DFT results

1. tetragonal MnRh2W [I4/mmm]: DFT (r2SCAN) magnetic moment per atom 0.00 Bohr magnetons per atom
2. monoclinic Ba2BiNdO6 [C2/m]: DFT (r2SCAN) Ba-site Vzz -6.14 ×10²¹ V/m², (Vxx − Vyy)/Vzz at the Ba site 0.64, Ba quadrupolar coupling constant CQ (absolute value) 35.1 MHz, frequency of the uppermost Ba NQR line 18.7 MHz, Bi-site Vzz -1.39 ×10²¹ V/m², (Vxx − Vyy)/Vzz at the Bi site 0.65
3. hexagonal Ag2BaPt3 [P6/mmm]: DFT (r2SCAN) average Bader volume per Ba atom 23.4 Å3, average Bader volume per Pt atom 21.5 Å3, average Bader volume per Ag atom 16.7 Å3
4. tetragonal LaO4Ta [I4_1/a], +3.6% isotropic strain within the (001) plane: hybrid DFT (HSE06) lattice strain Δd/d0 of the (001) planes -2.760 %
5. tetragonal AgAlCu2Se4 [I-42m]: DFT (r2SCAN) elastic stiffness C11 74.7 GPa, elastic stiffness C12 68.4 GPa, elastic stiffness C13 61.1 GPa, elastic stiffness C33 74.9 GPa, elastic stiffness C44 16.7 GPa, elastic stiffness C66 25.4 GPa
6. tetragonal MgO [P4_2/mnm], under uniaxial strain of -1% in the [110] direction: DFT (r2SCAN) average κL at 300 K 79.63 W/(m K), κph(300 K) perpendicular to the c axis 71.35 W/(m K), κL,c(300 K) 96.19 W/(m K), isotropic average of the lattice thermal conductivity tensor at 300 K in the absence of isotopic disorder 86.73 W/(m K); vs experiment: unstrained MgO (Fm-3m): thermal conductivity 52 W/(m K) (300 K, handbook value), thermal conductivity 60 W/(m K) (295 K); unstrained MgO (cubic, Fm-3m): thermal conductivity 37.7 W/(m K) (311 K)
7. orthorhombic Ba4HPS2 [Imma]: r²SCAN+rVV10 conduction-band effective mass along b 0.49 m_e, electron effective mass along a 0.51 m_e, effective mass of electrons along the crystallographic c axis 0.81 m_e
8. trigonal GeMg4O8Si [P3m1]: DFT (r2SCAN) static dielectric constant κ 7.8
9. orthorhombic LiRaS3Y [Cmcm]: DFT (r2SCAN) formation energy relative to the convex hull 0.0 meV per atom, cohesive energy (E_coh) 4.89 eV atom⁻¹, D_calc 4.71 g/cm3, ΔHf (incl. SOC) -2.219 eV atom⁻¹
10. RbMnW2O8 [C2/m]: r²SCAN+U separation of the two highest valence bands in the VBM spin channel 0.69 eV
11. monoclinic Ag2CaGeS3Se [P2_1]: DFT (r2SCAN) hole eff. mass (directional harmonic avg.) 0.732 m_e
12. monoclinic BrH4ILiNaO2 [Pm], under an applied pressure of 8 GPa: DFT (r2SCAN) frequency of the lowest Γ-point optical mode (negative values denote imaginary frequencies) 89.49 cm-1, average ε∞ 3.118, directionally averaged long-wavelength refractive index 1.766
13. triclinic C20H26N4O6 [P-1]: r²SCAN+rVV10 N 2p electron count per atom (filled states) 3.9, N 2p-band center vs. VBM (occupied states) -4.70 eV
14. cubic Ag3Pt [Pm-3m], [111] axis strained by +3%, remaining dimensions unchanged: EAM (force field) total energy per atom referenced to zero strain 8.713 meV per atom, uniaxial normal stress (compression negative) 5.399 GPa
15. NiWO4 [P2/c]: PET-OMat-S (machine-learned potential) cell volume per atom 11.2 Å³ per atom; vs experiment: volume 10.65 Å³/atom (diffraction)
16. hexagonal AlNdNi [P-62m]: DFT (r2SCAN) Nd 5d contribution to N(EF) in states per eV per Nd atom 0.76, Ni 3d contribution to N(EF) in states per eV per Ni atom 0.49, Al 3p contribution to N(EF) in states per eV per Al atom 0.66
17. orthorhombic BaN4ZnZr2 [Cmcm], CB electrons: r²SCAN+SOC (remark: The undoped crystal's own electrons and holes change the coefficient by 10 μV/K or more up to 10¹⁸ per cm³ at 900 K, and the second set's often at heavier doping and lower temperature too. Those values hang on the gap, and on giving electrons and holes the same relaxation time. r2SCAN usually makes a gap too narrow. HSE06 gives these bands a gap of 1.49 eV) absolute Seebeck coefficient S(T = 600 K) at doping level N = 1e+18 cm⁻³ -519 μV K⁻¹, absolute Seebeck coefficient S(T = 600 K) at doping level N = 1e+19 cm⁻³ -323 μV K⁻¹, absolute Seebeck coefficient S(T = 600 K) at doping level N = 1e+20 cm⁻³ -145 μV K⁻¹, absolute Seebeck coefficient S(T = 600 K) at doping level N = 1e+21 cm⁻³ -47 μV K⁻¹
18. triclinic AuO3Se [P-1]: r²SCAN+rVV10 Pugh's ductility index (B/G) 2.10, longitudinal sound velocity 2.72 km s⁻¹, transverse acoustic velocity 1.47 km s⁻¹, average sound velocity 1.64 km s⁻¹, ΘD 197 K, minimum lattice contribution to the thermal conductivity 0.51 W/(m K)
19. monoclinic Cu2Se2SnTe2Zn [C2]: HSE06+SOC intrinsic Seebeck coefficient at 300 K with DOS scattering -822 μV K⁻¹, intrinsic Seebeck coefficient at 600 K with DOS scattering -404 μV K⁻¹, intrinsic Seebeck coefficient at 900 K with DOS scattering -269 μV K⁻¹
20. monoclinic AlF4Tl [C2/c]: DFT (r2SCAN) Al–F nearest-neighbor distance 1.77 Å, Tl–F nearest-neighbor distance 2.68 Å
21. tetragonal Se5SnZn4 [I4/mmm], under an applied pressure of 15 GPa: DFT (r2SCAN) cell volume per atom 17.6 Å³ per atom
22. rhombohedral B2BaHfO6 [R-3c]: DFT (r2SCAN) electron density-of-states effective mass 1.4 m_e, Nc at 300 K 4.3e+19 cm^-3, energy offset of the second conduction band from the first 0.03 eV, effective mass of a hole (m*h) 3.5 m_e, hole DOS mass mdh 3.9 m_e, 300 K effective density of valence-band states NV 1.9e+20 cm^-3
23. monoclinic AuCl4Mn [C2/c]: r²SCAN+U+rVV10 Au–Cl nearest-neighbor distance 2.26 Å, Mn–Cl nearest-neighbor distance 2.29 Å
24. orthorhombic AuLaO3 [Pbcm], p-type carriers: HSE06+SOC absolute Seebeck coefficient S(T = 300 K) at doping level N = 1e+18 cm⁻³ 683 μV K⁻¹, absolute Seebeck coefficient S(T = 300 K) at doping level N = 1e+19 cm⁻³ 485 μV K⁻¹, absolute Seebeck coefficient S(T = 300 K) at doping level N = 1e+20 cm⁻³ 291 μV K⁻¹, absolute Seebeck coefficient S(T = 300 K) at doping level N = 1e+21 cm⁻³ 120 μV K⁻¹